vdW-DF2 run on CsYHgSe3 (Cmcm) finished: calculated direct gap Eg^dir = 1.11 eV [measured: band gap 2.54 eV (single crystal, (001) face, single-crystal optical absorption)]
HSE06 run on tetragonal Ba1 Cr1 O5 Sr2 (No. 140) finished: calculated direct gap Eg^dir = 3.35 eV
r2SCAN+U run on CuSe2O5 (Pbcn) finished: calculated direct gap Eg^dir = 1.72 eV
HSE06 run on monoclinic Bi1 Cr2 Na3 S6 (No. 12) finished: calculated direct gap Eg^dir = 1.94 eV, bandgap calculated with spin–orbit coupling (SOC) = 1.80 eV
HSE06 run on orthorhombic Ga1 Li1 O4 Pd1 (No. 74) finished: calculated direct gap Eg^dir = 3.41 eV, bandgap calculated with spin–orbit coupling (SOC) = 2.83 eV
HSE06 run on cubic Cu1 Sc5 Te8 (No. 216) finished: calculated direct gap Eg^dir = 1.20 eV, bandgap calculated with spin–orbit coupling (SOC) = 0.96 eV, calculated lowest direct energy gap with spin–orbit effects = 0.96 eV
HSE06 run on Cs3Pm3PaS8 (R-3m) (remark: 4f levels left out) finished: calculated direct gap Eg^dir = 1.64 eV
HSE06 run on hexagonal RbNiF3 (No. 194) finished: calculated direct gap Eg^dir = 6.23 eV
HSE06 run on monoclinic C4H6O3 (No. 14) finished: calculated direct gap Eg^dir = 6.36 eV, bandgap calculated with spin–orbit coupling (SOC) = 6.28 eV
HSE06 run on triclinic C15H12N2OS (No. 2) finished: calculated direct gap Eg^dir = 2.74 eV, bandgap calculated with spin–orbit coupling (SOC) = 2.35 eV
HSE06 run on rhombohedral Ag1 Al1 Be3 O5 (No. 160) finished: calculated direct gap Eg^dir = 4.06 eV
HSE06 run on rhombohedral Ba3 O6 Rh1 Sc1 (No. 167) finished: calculated direct gap Eg^dir = 4.08 eV, bandgap calculated with spin–orbit coupling (SOC) = 4.03 eV
HSE06 run on RbGdSeS (R3m) finished: calculated direct gap Eg^dir = 2.98 eV
r²SCAN run on monoclinic Al2 Mo1 O5 (No. 12) finished: calculated direct gap Eg^dir = 1.08 eV
GW (G₀W₀@r2SCAN) run on rhombohedral Al3 Cr1 O8 Zn2 (No. 166) finished: calculated direct gap Eg^dir = 5.25 eV, bandgap calculated with spin–orbit coupling (SOC) = 5.10 eV, VBM quasiparticle weight Z = 0.74, quasiparticle residue at the bottom of the conduction band = 0.84
HSE06 run on trigonal K1 O3 Se1 Tl1 (No. 164) finished: calculated direct gap Eg^dir = 4.16 eV, bandgap calculated with spin–orbit coupling (SOC) = 3.95 eV, calculated lowest direct energy gap with spin–orbit effects = 3.95 eV
HSE06 run on tetragonal Ag1 Cd1 F6 Rb2 (No. 139) finished: calculated direct gap Eg^dir = 2.46 eV
PBE0 run on monoclinic Eu1 K1 P1 Se4 (No. 11), using the r2SCAN-rVV10 relaxed structure finished: calculated direct gap Eg^dir = 2.31 eV [measured: optical gap 1.88 eV (at an unstated temperature)]
HSE06 run on orthorhombic Ca3 Mg1 O4 (No. 47) finished: calculated direct gap Eg^dir = 5.71 eV, bandgap calculated with spin–orbit coupling (SOC) = 5.62 eV
HSE06 run on monoclinic C7H9CuIN (No. 15) finished: calculated direct gap Eg^dir = 2.64 eV, bandgap calculated with spin–orbit coupling (SOC) = 2.54 eV, calculated lowest direct energy gap with spin–orbit effects = 2.56 eV
HSE06 run on monoclinic C6H8N2O6 (No. 15) finished: calculated direct gap Eg^dir = 4.63 eV, bandgap calculated with spin–orbit coupling (SOC) = 4.60 eV
HSE06 run on scheelite-type SrMoO4 (No. 88) finished: calculated direct gap Eg^dir = 5.41 eV, bandgap calculated with spin–orbit coupling (SOC) = 5.41 eV, ρ = 4.65 g/cc, E_hull (compound itself excluded from the hull) = -267 meV atom⁻¹ [measured: density 4.662 g/cm³ (scheelite)]
HSE06 run on trigonal Mo1 S4 Se2 W2 (No. 156) finished: calculated direct gap Eg^dir = 1.01 eV, bandgap calculated with spin–orbit coupling (SOC) = 0.73 eV, calculated lowest direct energy gap with spin–orbit effects = 0.73 eV
r2SCAN+U+rVV10 run on rhombohedral Ca3 Cl8 Ni1 (No. 166) finished: calculated direct gap Eg^dir = 3.48 eV
HSE06 run on monoclinic B3 Li6 O9 Y1 (No. 14) finished: calculated direct gap Eg^dir = 6.59 eV, bandgap calculated with spin–orbit coupling (SOC) = 6.59 eV
HSE06 run on trigonal F6 K1 Pt1 Tl1 (No. 163) finished: calculated direct gap Eg^dir = 4.32 eV, bandgap calculated with spin–orbit coupling (SOC) = 4.16 eV, calculated lowest direct energy gap with spin–orbit effects = 4.28 eV
HSE06 run on triclinic Hf1 K4 O4 (No. 2) finished: calculated direct gap Eg^dir = 4.42 eV, bandgap calculated with spin–orbit coupling (SOC) = 4.36 eV, calculated lowest direct energy gap with spin–orbit effects = 4.42 eV
HSE06 run on trigonal Bi1 I1 Te3 V2 (No. 156) finished: calculated direct gap Eg^dir = 1.76 eV
HSE06 run on monoclinic Hf2 In3 Li3 Ni4 Pb1 Zr2 (No. 8) finished: calculated direct gap Eg^dir = 0.63 eV, ρ = 9.11 g/cc, E_hull (compound itself excluded from the hull) = 44 meV atom⁻¹
HSE06 run on monoclinic Bi1 La1 S3 (No. 11) finished: calculated direct gap Eg^dir = 1.95 eV, bandgap calculated with spin–orbit coupling (SOC) = 1.32 eV, calculated lowest direct energy gap with spin–orbit effects = 1.32 eV
HSE06 run on orthorhombic H5 Ru1 Y1 (No. 71) finished: calculated direct gap Eg^dir = 2.48 eV, bandgap calculated with spin–orbit coupling (SOC) = 1.19 eV
HSE06 run on cubic As1 Na3 Se3 (No. 198) finished: calculated direct gap Eg^dir = 2.88 eV, bandgap calculated with spin–orbit coupling (SOC) = 2.75 eV